Within r2SCAN, MgO [Fm-3m] is found to have a highest phonon frequency of 719 cm-1, a highest longitudinal phonon frequency at gamma of 719 cm-1, a mean phonon frequency of 402 cm-1, a Debye temperature of the mean phonon frequency of 771 K, a widest phonon gap of 0 cm-1 and a zero point energy of 74.8 meV/atom. In experiments on MgO (Fm-3m), the zone-centre LO phonon is 718 cm⁻¹ (cubic, 298 K) and the Debye temperature is 942 K (from elastic constants, from Voigt-Reuss-Hill speeds of measured elastic constants).